formula  space group  experiment  method  result
L12 NbRh3  -  volume = 14.43 Å³/atom (diffraction)  revPBE  volume 15.0 Å³/atom
TlBiSe2 (thallium bismuth selenide)  R-3m, No. 166  -  r2SCAN with spin-orbit coupling  signed inversion gap at the r2SCAN level (positive if normal, negative if inverted) -0.19 eV
Bi2O2(SeO3)  Cmc21  -  r2SCAN+rVV10  magnetization M 0.00 μB/atom
Ti3V2Sn3  P63/mcm  -  r2SCAN  ρ 6.85 g/cm3; cohesive energy per atom 4.44 eV atom⁻¹; N(EF) 0.49 per eV per atom